Computed values

[DFT-PBEsol] tetragonal Sr2Au3AlGe4 (P-4m2, tetragonal), +0.8% axial strain in the [001] direction: atomic volume = 20.8 A^3/atom
[DFT (LDA)] CdHgZn2Te4 (I-4): mh* (harmonic average over directions) = 0.116 m_0, modulus of rigidity (Hill average) = 20.09 GPa, Hill-averaged Young's modulus = 53.19 GPa, elastic stiffness constant C11 = 67.64 GPa, elastic stiffness constant C12 = 42.27 GPa
[r2SCAN + spin-orbit coupling] tetragonal Ca8Mn5Ti3O24 (P4/mmm, tetragonal): net spin magnetization = 0.08 T
[hybrid DFT (HSE06)] WNi2Pt2 (C2/m): calculated bandgap = 0.00 eV
[DFT (r2SCAN)] Sr4Al3Sn (Pmm2): nearest-neighbour Al–Al distance = 2.65 Å, distance between the nearest aluminum and tin atoms = 2.81 Å, distance between the nearest strontium and aluminum atoms = 3.42 Å, distance between the nearest strontium and tin atoms = 3.47 Å
[DFT (r2SCAN)] cubic CrTi15N16 (Im-3m, cubic), chromium dissolved at low concentration: dopant solution energy = -0.37 eV, dopant solution energy at the solubility limit = 0.32 eV, volume change per dopant atom = -1.0 Å³, solute-vacancy binding energy = -0.05 eV
[DFT-PBEsol] rhombohedral FeAlH6 (R-3, rhombohedral): magnetic moment = 0.12 μB per atom
[r2SCAN+U] tetragonal Fr2RbNiF6 (I4/mmm, tetragonal): volume magnetization μ0M = 0.060 T
[SCAN] HgSc4P4Te (R3m), on the lattice of HgIn4P4Te: calculated direct band gap = 1.137 eV
[r2SCAN+U] trigonal SrMnSbO6 (P312, trigonal), 300 K: 50% thermal conductivity accumulation frequency at 100 nm grain size = 67 1/cm, 90% thermal conductivity accumulation frequency at 100 nm grain size = 164 1/cm
[r2SCAN and r2SCAN+rVV10] BaCaMgSb2 (Cmc21): electronic dielectric constant = 9.14, ionic part of the relative permittivity = 7.45, RI = 3.02, birefringence Δn = 0.045, normal-incidence reflectance below the band gap = 0.253, electronic contribution to the polarizability = 28.8 Å³ per formula unit
[DFT (r2SCAN)] tetragonal HfRh4Zn2Al (P4/mmm, tetragonal): resistivity ρa at T = 300 K = 8.1 micro-ohm cm, c-axis resistivity at 300 K = 6.9 micro-ohm cm
[DFT (r2SCAN)] rhombohedral PbMg(CO3)2 (R-3, rhombohedral): splitting of the top two valence bands = 0.45 eV
[r2SCAN+rVV10] tetragonal Mg5Te4S (I-4m2, tetragonal): calculated bandgap = 2.75 eV
[r2SCAN+U] Ca2CoO4 (Immm): absorptive part of the interband relative permittivity at 3 eV = 3.6, absorptive part of the interband relative permittivity at 5 eV = 3.1
[DFT (r2SCAN)] orthorhombic Cu2MnCr3S8 (Pmna, orthorhombic) (remark: metallic, and in good metals electrons carry most of the heat): Pugh's ductility index (B/G) = 2.31, longitudinal wave speed cL = 6.04 km/s, vt = 3.16 km/s, Debye-averaged speed of sound = 3.54 km/s, Debye temperature TD = 409 K, κL,min = 1.0 W/m·K
[DFT (r2SCAN)] TaNb10 (C2/m): electronic density of states N(EF) with SO coupling = 1.39 per eV per atom, cohesive energy Ec including the spin-orbit interaction = 6.46 eV/atom
[r2SCAN+rVV10] rhombohedral Sb2AsTe (R-3m, rhombohedral): resistivity × MFP, worst axis = 7.23 ×10⁻¹⁶ Ω m²
[DFT (r2SCAN)] cubic Fr2AgAlF6 (Fm-3m, cubic): atomic volume = 17.1 A^3/atom
[r2SCAN+rVV10] triclinic barium hexafluorophosphate (P1, triclinic) (remark: without LO-TO splitting): highest Γ-point phonon frequency = 948 1/cm
[hybrid DFT (HSE06)] monoclinic TaTiGe2 (P2/m, monoclinic): minimum optical phonon frequency ω_min at the Γ point (imaginary modes negative) = 27.42 1/cm
[r2SCAN with HSE06 band edges] rhombohedral MgHgO2 (R-3m, rhombohedral), N_O: no. of unpaired e⁻ (charge +1) = 2, no. of unpaired e⁻ (charge 0) = 1, no. of unpaired e⁻ (charge -1) = 0.00
[PBEsol+DMFT] rhombohedral Ti8C5 (R-3m, rhombohedral), Cl_C (site 2 of 3), 1 out of 10: max. long-lived d moment (PM state) = 0.130 Bohr magnetons, maximum instantaneous local moment of a d shell = 1.584 Bohr magnetons
[DFT (r2SCAN)] tetragonal Yb2InGe2 (P4/mbm, tetragonal): mean ε2 over 800–2500 nm (interband only, no Drude term) = 33
[DFT (r2SCAN)] tetragonal SrPd4SnP2 (P4/mmm, tetragonal): electronic density of states N(EF) with SO coupling = 0.40 per eV per atom
[r2SCAN + spin-orbit coupling] orthorhombic sodium pentasulfide (Pnma, orthorhombic), mobile holes (h⁺): maximum power factor divided by relaxation time at 300 K = 11 ×10¹⁰ W/(m K² s), maximum power factor divided by relaxation time at 600 K = 18 ×10¹⁰ W/(m K² s), maximum power factor divided by relaxation time at 900 K = 22 ×10¹⁰ W/(m K² s)
[HSE06+BSE] triclinic C8H16N2O8S2 (P-1, triclinic), at 4.5 GPa: binding energy Eb of the lowest-energy direct exciton = 2.149 eV
[DFT (r2SCAN)] orthorhombic strontium zirconate (Pnma, orthorhombic), (121) surface: surface energy = 1.32 J m-2
[DFT (r2SCAN)] triclinic Rb4SnO4 (P-1, triclinic): atomic volume = 22.6 A^3/atom; vs lab value: volume = 22.45 Å³/atom (293 K, diffraction)
[PET-OMat-S (machine-learned potential)] tetragonal Ni2CoAl3 (P4/mmm, tetragonal): atomic volume = 11.9 A^3/atom
[DFT (r2SCAN)] monoclinic FrGaH3 (C2/m, monoclinic): mean net atomic charge of Fr from Bader analysis = 0.83 e, mean net atomic charge of Ga from Bader analysis = 0.66 e, mean net atomic charge of H from Bader analysis = -0.50 e
[r2SCAN+rVV10] monoclinic C14H7N3O6 (P2/c, monoclinic): distance between the nearest carbon and hydrogen atoms = 1.08 Å, distance between the nearest carbon and oxygen atoms = 1.21 Å, distance between the nearest oxygen and nitrogen atoms = 1.22 Å, nearest-neighbour C–C distance = 1.38 Å, distance between the nearest carbon and nitrogen atoms = 1.40 Å